compound; symmetry; case; method; remark; result; experiment
Al2AsSb; P-4m2; pressurized to 1 GPa; GGA-PBEsol; -; "lowest optical-branch frequency at the BZ center (negative for an imaginary mode) 70.44 cm-1; mean κ_lat (T = 300 K) 35.48 W/(m K); in-plane (⊥ c) lattice thermal conductivity at 300 K 37.41 W/(m K); lattice contribution to the c-axis thermal conductivity at 300 K 31.64 W/(m K); isotropic average of the lattice thermal conductivity tensor at 300 K in the absence of isotopic disorder 36.09 W/(m K)"; -
Ba5Ac2Nb16O40; Pm; wavelength: 555, thickness: 200; r²SCAN; -; "red–green coordinate a* 4; b* 4; CIELAB chroma C*ab 5; solar absorptance of a flat surface 72 %; light transmittance τv of a layer of thickness 200 nm under daylight illumination 3 %; energy width of the hyperbolic regime 0.00 eV"; -
boron phosphide (BP); P-6m2; -; TPSS; -; calculated energy gap 0.0 eV; BP (adamantine, F-43m): band gap = 2.0 eV (300 K)
InSbSe2; R-3m; -; r²SCAN; -; "D_calc 5.98 g/cm^3; cohesive energy 2.81 eV per atom; N(EF) 0.028 per eV per atom"; -
Ca5Ti2N10; I4/mmm; -; r²SCAN; -; "D_calc 3.15 g/cm^3; cohesive energy 5.04 eV per atom; N(EF) 0.06 per eV per atom"; -
Zr6NiTe2; P-62m; Hf-on-Zr substitution (14-fold site), 8.33% Hf substitution; LDA; -; DOS within ~0.4 eV of EF 0.715 states/eV per atom; -
Cd5S4Se; Imm2; -2.4% axial strain in the [001] direction; GGA-PBEsol; -; "d_max from Se to its first coordination shell 2.625 angstrom; average strain perpendicular to the loading direction 1.019 %"; -
Sb2O2IBr; Cm; -; HSE; -; calculated energy gap 2.7 eV; -
Mo3Re; Pmm2; -; r²SCAN; -; magnetic moment per atom 0.0 Bohr magnetons per atom; -
MgAlHf2N4; I-4m2; -; PET-OMAD; -; isochore slope dP/dT at 300 K computed with a machine-learned force field 3.84 MPa/K; -
(100)-oriented Fe2Ni3 surface; C2/m; 3.5 Å slab; LDA; -; surface energy 2.9 J/m^2; -
Ac2FeAlO6; P4/mbm; -; r²SCAN+U; -; "largest atom-resolved magnetic moment 3.91 μB; μ_0M_s 0.00 T; energetic preference for ferromagnetism over the lowest-lying alternative ordering -196 meV per magnetic atom"; -
Nd2Sb; I4/mmm; -; GGA-PBE; -; formation energy -0.9 eV per atom; -
ZnAl2O4 spinel; Fd-3m; -; PET-OMat-S (machine-learned potential); -; "mean κ_lat (T = 300 K) 22.84 W/(m K); isotropic average of the lattice thermal conductivity tensor at 300 K in the absence of isotopic disorder 23.49 W/(m K)"; thermal conductivity = 27.3 W/(m K) (ceramic, 97.0% dense, xenon flash)
boron arsenate (BAsO4); P-43n; -; r²SCAN; -; formation energy -1.8 eV per atom; -
KBiS2; R-3m; -; r²SCAN; -; atomic volume 27 Å³ per atom; volume = 27.18 Å³/atom (293 K, diffraction)
titanium trisulfide (TiS3); P21/m; 2D sheet, 1 monolayer; MACE-MPA-0+D3(BJ) (machine-learned potential); doubtful; cleavage energy Ecl 0.6 J/m^2; -
Ag2GeS3; Cmc21; -; r²SCAN+rVV10; -; low-frequency dielectric constant 10; -
Mg4GeSiO8; P3m1; +1.6% axial strain in the [0001] direction; GGA-PBEsol; -; "hole effective mass (harmonic mean over directions) 3.810 m0; strain-induced change in total energy 2.438 meV/atom; uniaxial stress (+ tensile, − compressive) 4.794 GPa"; -
hcp magnesium; P63/mmc; -; GGA-PBEsol; -; "DOS within ~0.2 eV of EF 0.412 states/eV per atom; mean Fermi speed 9.920 10⁵ m/s; unscreened plasma energy averaged over polarisation directions 7.688 eV; ab-plane unscreened plasma frequency 7.550 eV; bare c-axis plasma frequency ωp,c 7.957 eV; product of resistivity and electron mean free path, averaged over directions 9.650 10⁻¹⁶ Ω m²"; -
IrSbTe; Pca21; -; r²SCAN+rVV10; -; magnetic moment per atom 0.0 Bohr magnetons per atom; -
lithium niobate (LiNbO3); P4mm; [001], [110] shear strain component = +3.38%; revPBE; doubtful: it relaxed to a cell whose proportions differ from the given one's by over 8%; "strain-induced change in total energy 1.014 meV/atom; τ_shear 0.704 GPa"; -
LaNi2Si; R-3m; -; GGA-PBE; -; "D_calc 6.69 g/cm^3; cohesive energy 5.23 eV per atom; N(EF) 0.66 per eV per atom"; -
HfZn3; I4/mmm; using the HfAl3 cell parameters; r²SCAN; -; "ρλ perpendicular to the c-axis 8.235 10⁻¹⁶ Ω m²; ρλ along the c-axis 7.010 10⁻¹⁶ Ω m²"; -